Task: estimate the a hybrid's calculation of manganese's light (HSE06 ΔSCF on r2SCAN+U's structure, scaled to measurement) result for Mg2Ga2Se2S3 in No. 164.
Answer: Mn²⁺ photoluminescence (PL) energy 1.671 eV

Task: estimate the a hybrid's calculation of manganese's light (HSE06 ΔSCF on r2SCAN+U's structure, scaled to measurement) result for Ca2Ga2GeO7 melilite.
Answer: Mn²⁺ photoluminescence (PL) energy 1.867 eV

Task: estimate the a hybrid's calculation of manganese's light (HSE06 ΔSCF on r2SCAN+U's structure, scaled to measurement) result for Mg3O(OH)4 in P-3m1.
Answer: Mn²⁺ photoluminescence (PL) energy 1.576 eV

Task: estimate the a hybrid's calculation of manganese's light (HSE06 ΔSCF on r2SCAN+U's structure, scaled to measurement) result for Sr3MgSi2O8 in C2/c.
Answer: Mn²⁺ photoluminescence (PL) energy 1.83 eV

Q: What does a hybrid's calculation of manganese's light (HSE06 ΔSCF on r2SCAN+U's structure, scaled to measurement) give for SrCa3Sn4O12 in No. 6?
A: The Mn²⁺ photoluminescence (PL) energy is 2.034 eV.

Task: estimate the a hybrid's calculation of manganese's light (HSE06 ΔSCF on r2SCAN+U's structure, scaled to measurement) result for MgZnSnO4 in I-42d (ion: Mn2+).
Answer: Mn²⁺ photoluminescence (PL) energy 2.45 eV

Task: estimate the a hybrid's calculation of manganese's light (HSE06 ΔSCF on r2SCAN+U's structure, scaled to measurement) result for Ca2ZnAlO3(PO4) in No. 4.
Answer: Mn²⁺ photoluminescence (PL) energy 2.12 eV

Q: What does a hybrid's calculation of manganese's light (HSE06 ΔSCF on r2SCAN+U's structure, scaled to measurement) give for Sr2MgTeO6 in No. 12?
A: The Mn²⁺ photoluminescence (PL) energy is 1.994 eV.